Simulation summary

compound  space group  system  theory  mean atomic volume [Å^3/atom]  measured
SrZrxHf1−xO3 (x = 0.625)  Pnma  randomly substituted solid solution  DFT-r2SCAN  14  -
K2NpSbTe4  P2/m  -  r2SCAN+rVV10  36  -
C10H22O4SeSn2  P-1  -  r2SCAN+rVV10  10  -
NbNaS2  P6_3/mmc  -  DFT-HSE06  18  volume = 17.81 Å³/atom (diffraction)
Ti2NpK3Se6  C2/m  -  r2SCAN+rVV10  26  -
Sn4CuPt3La2  P-4m2  -  DFT-r2SCAN  22  -
ZrCuPO5  C2/c  -  DFT-r2SCAN  13  -
GaSF  Pmn21  -  r2SCAN+rVV10  19  -
Zr2SiSb3  P-4m2  -  DFT-r2SCAN  22  -
Mo3Ta2  P4/mmm  -  DFT-PBEsol  16  -
Sn3Ge7Si2  Cm  -2% biaxial strain in the (010) plane  PET-OMat-S (machine-learned potential)  25  -
rhombohedral Se  R-3  at 4 GPa  rVV10  24  Se (R-3) at ambient pressure: volume = 27.51 Å³/atom (diffraction)